Simulation summary

a dielectric-dependent hybrid + spin-orbit coupling gives the CaSnO3/PbTiO3 heterojunction on a (001) Sr0.5Ca0.5HfO3 substrate (remark: this method failed a lab check: barrier for electrons) a band offset CBM(PbTiO3) − CBM(CaSnO3) of -0.431 eV. LDA gives HgInBr4 (P-1) (on the lattice of HgGaBr4) an electron band mass of 0.66 m0. r2SCAN gives InAuSc2 (Fm-3m, No. 225) a density of states at the Fermi level of 0.56 per eV per atom. r2SCAN predicts that Al5Cu2Ba (Immm, No. 71) has an ε_2^inter(0.5 eV) of 33, an ε_2^inter(0.75 eV) of 16, an ε_2^inter(1 eV) of 15, an ε_2^inter(1.25 eV) of 25, an ε_2^inter(1.5 eV) of 26 and an ε_2^inter(2 eV) of 35. r2SCAN predicts that AuPdBi2O6 (P2_1/c, No. 14) has an energy above the convex hull of 114 meV per atom, a cohesive energy E_c of 3.67 eV atom⁻¹, a mass density of 9.47 g/cm3 and a ΔH_f (incl. SOC) of -0.674 eV atom⁻¹. r2SCAN predicts that the (100) surface of ZrNi4Zn (F-43m) (no spin) has a vacuum work function of 4.70 eV. HSE06 predicts that Ag2BaAs2 (P4/mmm, No. 123) has a DOS within ~0.2 eV of E_F of 0.268 states/eV per atom. r²SCAN+U predicts that NiCu2F9 (C2, No. 5) has a B_0 of 67 GPa. r2SCAN predicts that ZnCuPdNi (F-43m, No. 216) has a Zn 3d electron count per atom (filled states) of 10 and a normalized first moment of the occupied Zn 3d projected density of states about E_F of -7.24 eV. r2SCAN gives Nb3PdS6 (R-3, No. 148) a free-carrier plasma frequency of 3.31 eV, a √⟨v_F²⟩ of 3.26 ×10⁵ m/s, a λ × ρ_0 of 15.2 ×10⁻¹⁶ Ω m², an ω_p,min of 2.24 eV, a highest plasma frequency ω_p in any direction of 3.73 eV and a product of resistivity and electron mean free path along the most favourable axis of 12.2 ×10⁻¹⁶ Ω m². r2SCAN gives In4La3 (Cmcm, No. 63) a CIE 1976 lightness of 78, a colour parameter a* of 0.00, a CIELAB b* of 5 and a chroma in the CIE L*a*b* colour space of 5. r²SCAN+U predicts that VInMgO4 (P4_122, No. 91) has a m_h* (ab plane) of 16 m0 and a hole effective mass along c of 5.3 m0. r²SCAN+rVV10 with HSE06 band edges predicts that substitutional Sr on the Cs site in CsOH·3H2O (P2_1/c, No. 14) has an unpaired-spin count for q = +1 of 0.00 and an unpaired-spin count for q = 0 of 1. r²SCAN+U gives TbFeO3 (Pnma) (at 600 K) a frequency at 50% cumulative lattice thermal conductivity of 65 cm-1 and a frequency at 90% cumulative lattice thermal conductivity of 263 cm-1. r2SCAN predicts that a neutral Br monovacancy (5-fold site) in Cu2RbBr3 (Cmcm, No. 63) (supercell size: 24 atoms) has a net magnetic moment of the simulation cell (spin only) of 1 Bohr magnetons and a maximum site-projected spin moment of 0.126 Bohr magnetons. As measured, PtFe (P4/mmm) has an ordered moment of 2.8 μB (for Fe, by neutron diffraction, on a bulk sample). vdW-DF2 predicts that L10 PtFe has a μ_spin(Fe) of 3.01 Bohr magnetons and a μ_spin(Pt) of 0.40 Bohr magnetons. Experimentally, unstrained Sb2Te3 (R-3m) has a density of 6.5 g/cm³ (300 K). r2SCAN gives Sb2Te3 (R-3c, No. 167) (uniaxial strain ε = -1% along [1-100]) a unit-cell parameter a of 7.741 Å, a c-axis lattice parameter of 21.80 Å, a mass density of 5.330 g/cm3, a mean nearest-neighbour distance of 2.875 Å, a d_max from Sb to its first coordination shell of 3.507 Å and an average Poisson strain of 4.275 %. r²SCAN+rVV10 predicts that HgPaCl4 (Imma) has an energy above the convex hull of 161 meV per atom, a cohesive energy E_c of 3.89 eV atom⁻¹, a mass density of 4.71 g/cm3 and a ΔH_f (incl. SOC) of -1.734 eV atom⁻¹. r2SCAN gives In2AgCa (Cmcm, No. 63) (remark: metallic, and in good metals electrons carry most of the heat) a bulk-to-shear modulus ratio of 1.74, a longitudinal wave velocity of 3.87 km/s, a shear wave velocity of 2.21 km/s, a v_m of 2.45 km/s, a Debye temperature (Θ_D) of 253 K and a minimum lattice thermal conductivity κ_min of 0.55 W/m·K. PBEsol gives MnSr2SeO6 (I4/m, No. 87) (in the unit cell of Sr2MnTeO6) a lowest zone-centre optic mode frequency (negative when imaginary) of -402.8 cm-1. PBEsol + spin-orbit coupling gives NiSb3 (Im-3, No. 204) a ρ(300 K) of 40.0 μΩ cm. PBEsol predicts that InCuFe2S4 (I-42m) (+0.75% biaxial strain in the (001) plane) has a unit-cell parameter a of 5.364 Å, a c-axis lattice parameter of 10.46 Å, a mass density of 4.615 g/cm3, a mean nearest-neighbour distance of 2.273 Å, a shortest Cu–X distance (X in the first shell) of 2.267 Å and a d_max from Cu to its first coordination shell of 2.267 Å. r²SCAN+rVV10 gives Pm-3m TiRu(100) on I4/mcm RbN3(001) a shortest nearest-neighbour distance across the interface of 1.97 Å and an interfacial dipole of 0.06 eV. HSE06 + spin-orbit coupling gives holes in SnSiF6 (Fm-3m) a S (300 K, doping 1e+18 cm⁻³) of 766 uV/K, a S (300 K, doping 1e+19 cm⁻³) of 567 uV/K, a S (300 K, doping 1e+20 cm⁻³) of 369 uV/K and a S (300 K, doping 1e+21 cm⁻³) of 168 uV/K.